Computed values

formula, space group, system, method, remark, result, observed
Mg8Ga3, P-1, -, r2SCAN, -, volume 20.2 Å³ per atom, -
Sc3TaIr4, I4/mmm, -, r2SCAN, -, wavelength (dip in reflectance) 490 nm; reflectance (dip in reflectance) 38 %, -
huntite-type NdFe3(BO3)4, -, at 600 K, r2SCAN+U, -, cubic forces at classical thermal displacements percent of harmonic 19; four phonon percent of heat carrying phonons scattering 29; tunnelling percent of conductivity 42, -
Hf3NiZn2Al3, P-62m, -, r2SCAN, -, bulk modulus 138 GPa, -
VTaP2, P-3m1, on the lattice of VWP2, HSE06, -, lowest optical phonon at the zone centre (negative if imaginary) 222.0 cm⁻¹, -
cubic Y2O3, Ia-3, Zr on Y's site next to a vacancy of Y, r2SCAN, the host may rearrange around Zr_Y–v_Y(+2); the host may rearrange around Zr_Y–v_Y(+1), transition level above valence band (+2/+1) 0.01 eV, -
melt-quenched amorphous Zr0.5Ti0.33Bi0.17O1.915, -, -, r2SCAN+rVV10, a learned potential made the glass, density 5.76 g/cm³, -
ZnO, -, "neutral O vacancy, q=0", CCSD(T) embedded in RPA+, this method missed its lab check, formation energy (against half a free O2 molecule) 4.57 eV, -
Y6NiAs2, P-62m, -, r2SCAN, -, quadrupole coupling size (As) 16.8 MHz; highest NQR line (As) 8.40 MHz, -
scheelite CaWO4, -, -, HSE06+BSE, -, binding energy of the lowest direct exciton 1.438 eV; energy of the lowest bright exciton 4.026 eV; refractive index at 589 nm with excitons 2.083, "refractive index = 1.9263 (tetragonal, at 589 nm, 302 K)"
Cs2CdTe2, Ibam, -, r2SCAN+rVV10, -, energy above hull 0.0 meV/atom; cohesive energy 2.67 eV/atom; density 4.69 g/cm³; formation energy with spin-orbit coupling -1.088 eV/atom, -
SrLaAlO4, I4mm, -, HSE06, -, electronic permittivity 3.83; refractive index 1.96; birefringence 0.016; reflectance below the gap 0.105; electronic polarisability 10.3 Å³ per formula unit, "SrLaAlO4 (alloy, I4/mmm): refractive index = 1.996 (along c, ellipsometry at 488 nm); SrLaAlO4 (tetragonal, I4/mmm): electronic permittivity = 4.2 (along a, infrared reflectance)"
SrMg3Si2, Pn-3m, -, r2SCAN, doubtful: the gap is so narrow that the bands may be inverted, electron effective mass 0.18 electron masses, -
ZnPbP8, P4/nmm, temperature: 300, r2SCAN, -, lattice thermal conductivity along c at 300 K by the Boltzmann equation in r2SCAN 2.23 W/(m K), -
KBaFeO3(021) slab, Cmce, "BaFeO2-terminated, with K beneath, from the bulk band edges", r2SCAN+U, -, surface electron affinity 0.31 eV, -
BiFeSe, Pbca, -, r2SCAN, -, nearest neighbours (Fe–Se) 2.49 Å; nearest neighbours (Bi–Fe) 2.83 Å, -